Calculated properties

Within r²SCAN+rVV10 with independent particles and HSE06's gap, at long wavelengths, Na2SnI4 (Cmcm) is found to have a zero-frequency birefringence at the independent-particle level of 0.364 and an index of refraction n(λ → ∞) at the independent-particle level of 2.30.
O1 Th1 (Fm-3m) (compare: mixture) was studied in BEEF-vdW, where its DFT formation energy E_form (BEEF-vdW) equals -2.621 eV per atom, its BEEF-vdW ensemble standard deviation of the formation energy equals 0.283 eV per atom, its spread in the energy relative to the mixture of competing phases equals 69 meV per atom and its ensemble fraction with E < E(competing-phase mixture) equals 0.0 %.
Within HSEsol, a nanosheet of Mo1 Te2 (two monolayers stacked with a 180° twist, tellurium above molybdenum) is found to have an ionization potential of 5.25 eV.
Experiment gives Al1 O4 P1 (rhombohedral) a density of 2.56 g/cm³ (298 K). Within DFT (PBE), Al1 O4 P1 (Cm) is found to have a calculated density of 1.77 g/cm³, a formation energy with respect to competing phases of 36 meV per atom and a cohesive energy of 5.83 eV per atom.
Within r2SCAN meta-GGA, SrBeCm2O5 (I4/mcm) is found to have a largest atomic magnetic moment of 6.37 μ_B, a magnetic polarization J of 0.00 T and an energy change from FM to the most stable non-FM ordering of -25 meV per magnetic atom.
LaGeSbO6 (P312) was studied in HSE06 hybrid DFT, where its calculated band-gap energy equals 5.52 eV.
F4 Lu1 Na1 (P4/mmm) was studied in r2SCAN meta-GGA, where its shear modulus equals 41.9 GPa and its tensile modulus equals 107 GPa.
NaLaCdO3 (Imm2) was studied in r2SCAN meta-GGA, where its magnetic moment equals 0.00 μB/atom.
La1 O3 Y1(11-20) (P3m1) (thickness t = 3.8 Å) was studied in HSE06@PBE, where its calculated band-gap energy equals 4.33 eV.
Nb2SnB (P63/mmc) was studied in r2SCAN meta-GGA, where its average volume per atom equals 16.4 Å³/atom.
Measurements on unstrained Ge1 N2 Zn1 (Pna21) find a volume of 11.40 Å³/atom (diffraction). Ge1 N2 Zn1 (R-3m) (under biaxial strain of -1% in the (0001) plane) was studied in MACE-MPA-0 (machine-learned potential), where its average volume per atom equals 9.9 Å³/atom.
O8 Si3 Zr1 (Fmm2) (under biaxial strain of +3% in the (100) plane) was studied in AM05, where its average volume per atom equals 21.4 Å³/atom.
BaLa4Ir2Sn (I4/mcm) was studied in DFT (PBE), where its calculated density equals 8.22 g/cm³, its formation energy with respect to competing phases equals 86 meV per atom, its cohesive energy equals 5.16 eV per atom and its total DOS at the Fermi energy equals 1.18 per eV per atom.
H2 Mn1 (I4/mmm) was studied in r2SCAN meta-GGA, where its formation enthalpy equals -0.04 eV per atom.
Within r²SCAN+rVV10, I7 Tl1 (P4/mbm) is found to have a calculated density of 5.60 g/cm³ and a cohesive energy of 1.72 eV per atom.
RbKGeF6 (P63mc) was studied in HSEsol, where its formation enthalpy equals -2.91 eV per atom.